Calculated properties

* ScTi2NiIr2Al3 [Amm2]: r2SCAN computed band gap 0.0 eV
* LiRh2Al [Fm-3m]: PBEsol+SOC density of states within about 0.2 eV of the Fermi energy 0.729 states/eV per atom, mean magnitude of the group velocity on the Fermi surface 5.254 10⁵ m/s
* Au8Zn2Mg [C2/m]: PET-MAD-S 1.6 (machine-learned potential) E_f -0.2 eV/atom
* CuBe2GaTe4 [I-42m]: r2SCAN+rVV10 298 K rms displacement ⟨u_c²⟩^(1/2) of copper atoms 0.109 Å, rms vibrational amplitude of copper in a direction perpendicular to c at 298 K 0.112 Å, 298 K rms displacement ⟨u_c²⟩^(1/2) of beryllium atoms 0.108 Å, rms vibrational amplitude of beryllium in a direction perpendicular to c at 298 K 0.108 Å, 298 K rms displacement ⟨u_c²⟩^(1/2) of gallium atoms 0.095 Å, rms vibrational amplitude of gallium in a direction perpendicular to c at 298 K 0.098 Å
* MgAl2Se2S2 [P-4], 2 + 2 superlattice: PET-OMAD-S (machine-learned potential) mean atomic volume 23 A^3/atom
* CuPt-ordered GaP0.5As0.5: PBEsol conduction-band effective mass 0.08 m0
* Ba3La4O9 [R3]: DD-RSH-CAM computed band gap 5.7 eV
* monoclinic Sc2O3, v_O, 4i position, fractional coordinates 0.03, 0, 0.66: r2SCAN with HSE06 band edges (remark: further charges may be stable) emission bandwidth at room temperature for hole capture by a center of charge +1 0.70 eV
* Be2(BO3)F [R-3c]: r2SCAN average second-order on-site IFC of Be atoms 285 N/m, average second-order on-site IFC of B atoms 691 N/m, average second-order on-site IFC of O atoms 434 N/m, average second-order on-site IFC of F atoms 163 N/m
* Ba3(VO)2(PO4)4 [P-1], K_Ba, 2i position, fractional coordinates 0.42, 0.79, 0.41: r2SCAN with HSE06 band edges (remark: further charges may be stable) (0/-) charge transition level above the VBM 1.18 eV, (0/-) charge transition level below the CBM 2.04 eV
* Tl3AgF6 [C2/m]: r2SCAN shifted to the HSE06 gap refractive index along the b axis at 589 nm 1.92, principal refractive index at 589 nm (axis inclined 9° to c) 1.93, n (λ = 589 nm, E nearly ⊥ bc) 1.95
* Sc6PtAs2 [P-62m]: r2SCAN Curie temp. 486 K, magnetic transition temperature (MFA) 682 K, paramagnetic Curie temperature θp 666 K, total magnon bandwidth W_mag 801 meV
* TlCu2TcCl8 [P-1]: r2SCAN+rVV10 energy above hull (E_hull) 41 meV per atom, cohesive energy (E_coh) 3.27 eV/atom, calculated density 4.04 g/cm3, formation energy per atom including spin-orbit coupling -0.941 eV/atom
* Cs2MgSn3Se8 [P212121]: r2SCAN+D4 mean atomic volume 34 A^3/atom; vs measured: volume = 33.29 Å³/atom (293 K, diffraction)
* CaMnO2 [R-3m]: r2SCAN+U shifted to the HSE06 gap no(589 nm) 1.98, refractive index along the c axis at 589 nm 1.97
* SnO (001)/PdSe2 (001) interface: r2SCAN+rVV10 work of interfacial separation 0.30 J/m2, minimum atom–atom distance between film and substrate 3.52 Å, dipole-induced potential shift at the interface -0.64 eV
* Na2Sn(CO3)(SO4) [P21/m]: r2SCAN C–O nearest-neighbor distance 1.24 Å, S–O nearest-neighbor distance 1.46 Å, Sn–O nearest-neighbor distance 2.21 Å, Na–O nearest-neighbor distance 2.31 Å
* PdPt3Ga2 [Pmc21]: r2SCAN width of the hyperbolic region 0.00 eV, average interband dielectric loss factor ε″ over the 800–2500 nm band 39
* WFeRhIr [I-4m2]: r2SCAN ηQ(W) 0.00, EFG tensor eigenvalue Vzz for Fe 3.52 ×10²¹ V/m², ηQ(Fe) 0.00, EFG tensor eigenvalue Vzz for Rh 2.08 ×10²¹ V/m², ηQ(Rh) 0.00
* SrPtWO6 [P312]: r2SCAN shifted to the HSE06 gap with spin–orbit coupling long-wavelength limit of the optical refractive index n∞ 2.18, electronic part of the relative permittivity (εel) 4.73, index of refraction n for 589 nm light 2.27, birefringence in the long-wavelength limit 0.241, birefringence Δn at 589 nm 0.288, νd 16
* V4O7F5 [P1], temperature: 300 K: r2SCAN+U κph 3.5 W/(m·K), κ_lat without phonon-isotope scattering 3.5 W/(m·K), polycrystalline lattice thermal conductivity (100 nm grain size) 3.1 W/(m·K), lattice thermal diffusivity (D_lat) 1.4 mm²/s, isochoric heat capacity Cv 2.51 MJ/(m³ K), heat-capacity-weighted anharmonic phonon linewidth as a percentage of frequency 2.7
* TlBr2Cl [Pnna]: r2SCAN with spin–orbit coupling spin splitting ΔEVB 0.00 meV, linear-in-k valence-band spin-splitting parameter 0.00 eV Å, spin splitting ΔCB 0.00 meV, SOC-induced spin-splitting parameter α (conduction band) 0.00 eV Å
* Ca4BiSb3 [Pm-3m]: r2SCAN, from the optical spectrum Drude plasma energy ħω_p 3.66 eV
* monoclinic HfO2, F_O–Sc_Hf: PBE0 (remark: at or just beyond a band edge in HSE06) (-/2-) charge transition level above the VBM 6.23 eV, (-/2-) charge transition level below the CBM 0.22 eV